## Hf₃ZrRu₂ [No. 123]
r²SCAN results
electrons per atom (filled shells, Hf 5d): 2.9
band centre from the Fermi level (filled shells, Hf 5d): -2.38 eV
electrons per atom (filled shells, Zr 4d): 3.2
band centre from the Fermi level (filled shells, Zr 4d): -1.21 eV
electrons per atom (filled shells, Ru 4d): 7.4
band centre from the Fermi level (filled shells, Ru 4d): -2.76 eV

## C10H13N3O6 [P1]
r2SCAN + spin-orbit coupling results
valence spin splitting: 1 meV
conduction spin splitting: 0.00 meV

## AlB2-type ThNi₂, compare: structure
LDA results
volume in LDA: 17.13 Å³ per atom
formation energy in LDA: -0.407 eV per atom
experimental value: volume = 17.34 Å³/atom (diffraction)

## YSbF₈ [No. 11]
r²SCAN results
rms displacement along one axis at 0 K (Y): 0.038 Å
rms displacement along one axis at 0 K (Sb): 0.035 Å
rms displacement along one axis at 0 K (F): 0.066 Å

## monolayer PtSe₂/1T-TaSe₂ interface
r2SCAN+rVV10 results
unrelaxed work of separation: 0.279 J/m²
spacing: 3.353 Å
work function of the contact: 4.848 eV

## BeP2 [C2/c], (11-1) surface, ending in Be3P3 over BeP5
r²SCAN results
outer atoms move out from slab middle (Be): -0.44 Å
outer atoms move out from slab middle (P): 0.17 Å

## Mn₅Si [No. 155]
HISS results
remark: doubtful
lowest optical phonon at the zone centre (negative if imaginary): 97.93 cm⁻¹

## NaLaTiO4 [P4/nmm]
r²SCAN results
distance to the next valence band: 0.00 eV